With r2SCAN+rVV10, we obtain for SnTe3 (No. 123) a net moment of 0.0 μB per atom.
With r²SCAN, we obtain for CdBe2Se3 (No. 36) a net moment of 0.0 μB per atom.
With r²SCAN, we obtain for RhPt9In2 (No. 123) a net moment of 0.2 μB per atom.
Calculations on Nd2NiO4 (Cmce) with r2SCAN+U (remark: 4f moments left out) yield a net moment of 0.0 μB per atom.
With LDA, we obtain for Mn6Ga2SnSi3 (Cmmm) a net moment of 0.8 μB per atom.
Calculations on Ni47RhGe16 (No. 139) with r²SCAN (remark: the magnetic order is undecided) yield a net moment of 0.0 μB per atom.
Calculations on Na2InNpCl6 (No. 146) with r2SCAN+rVV10 yield a net moment of 0.4 μB per atom.
Calculations on Fe3O4 (Imma) with r²SCAN yield a net moment of 0.6 μB per atom. In experiments on Fe3O4 (Fd-3m), the saturation moment per atom is 0.586 μB (approximate).
Calculations on La2V2Ge3 (P2/m) with r²SCAN yield a net moment of 0.0 μB per atom.
Calculations on NaCrF4 (P21/c) with r2SCAN+U yield a net moment of 0.0 μB per atom.
Calculations on CsCl-type CoFe (+1.2% biaxial strain in the (110) plane) with PBEsol yield a net moment of 2.3 μB per atom. In the lab, unstrained CoFe (CsCl type (B2), Pm-3m) shows a saturation moment per atom of 2.35 μB (atomically ordered).
Calculations on MnPd8 (I4/mmm) (-1.5% biaxial strain in the (110) plane) with LDA yield a net moment of 0.6 μB per atom.
Calculations on Hf3TiRh2 (P4/mmm) with r²SCAN yield a net moment of 0.0 μB per atom.
Calculations on Li3AgZn (P21/m) with r²SCAN yield a net moment of 0.0 μB per atom.
Calculations on Cu12As4S13 (I-43m) with r²SCAN yield a net moment of 0.1 μB per atom.
Calculations on Ni3Rh (No. 221) with LDA yield a net moment of 0.6 μB per atom.
Calculations on Ruddlesden-Popper K3Cu2F7 with r²SCAN yield a net moment of 0.0 μB per atom.
Calculations on VTlH (No. 11) with r²SCAN yield a net moment of 0.0 μB per atom.
Calculations on RuP3O9 (No. 14) with r²SCAN yield a net moment of 0.1 μB per atom.
Calculations on CaCuF4 (No. 30) with r²SCAN yield a net moment of 0.2 μB per atom.
With r²SCAN, we obtain for LiClO4 (lithium perchlorate) (No. 62) a net moment of 0.0 μB per atom.
Calculations on CoPt2Ni8 (No. 12) with PBEsol yield a net moment of 0.7 μB per atom.
With PBEsol, we obtain for MgCoIrSn (No. 216) (+3% biaxial strain in the (110) plane) a net moment of 0.1 μB per atom.
With r2SCAN+U+rVV10, we obtain for AlCrO2Cl2 (No. 25) a net moment of 0.0 μB per atom.
With r²SCAN, we obtain for Zr2VNi4As4 (No. 6) a net moment of 0.1 μB per atom.
Calculations on Na3LiSi3B9 (R-3m) with r2SCAN+rVV10 yield a net moment of 0.0 μB per atom.
With r2SCAN+U, we obtain for orthorhombic GdTiO3 a net moment of 1.2 μB per atom. In the lab, it shows a saturation moment per atom of 1.2 μB (single crystal, magnetometry).
With r²SCAN, we obtain for MnPd9In2 (P4/mmm) a net moment of 0.0 μB per atom.
Calculations on K3NaPd2F9 (No. 164) with r²SCAN yield a net moment of 0.0 μB per atom.
Calculations on Cu2FeGeS4 (No. 121) with r²SCAN yield a net moment of 0.0 μB per atom.
Calculations on CoPt3Cu (R3m) with r²SCAN (remark: the magnetic order is undecided) yield a net moment of 0.6 μB per atom.
With r2SCAN+U, we obtain for Cu3V2O8 (copper(II) orthovanadate) (No. 14) a net moment of 0.0 μB per atom.